Within r2SCAN, IrMn3Ag2 [No. 6] (-1% (001) biaxial strain) is found to have a density of states within about 0.2 eV of the Fermi energy of 0.516 states/eV per atom, a spin polarization ratio near the Fermi energy of -26.28 %, a highest spin magnetic moment among all atomic sites of 4.222 Bohr magnetons, a strain energy per atom of 1.466 meV per atom and a mean biaxial stress (tension positive) of -1.384 GPa.

Within HSE06+D3, CI4 [I-42m] (+0.8% uniaxial strain along [110]) is found to have a calculated minimum vertical band gap of 2.153 eV.

WSeS [P-6m2] was studied in r2SCAN+rVV10, where its linear thermal expansion coefficient α_a at 300 K equals 6.0 10⁻⁶/K, its thermal expansion coefficient along the b axis at 300 K equals 6.0 10⁻⁶/K and its coefficient of thermal expansion (CTE) in the c direction at 300 K equals 9.5 10⁻⁶/K.

Within MS1, A15 Mo3Pt (+2% (001) biaxial strain) is found to have a volume of 15.8 Å^3/atom. As measured, unstrained Mo3Pt (Pm-3n) has a volume of 15.50 Å³/atom (diffraction).